Reported measurements

ZrCl (R-3m, hexagonal axes, Z = 6, Guinier X-ray powder diffraction) | experimental | unit-cell volume 270.6 Å³, or 22.55 Å³ per atom
Hf4Ni4Si7 (Co4Zr4Ge7 type, I4/mmm, Z = 4) | experimental | unit-cell volume 843.1 Å³, or 14.05 Å³ per atom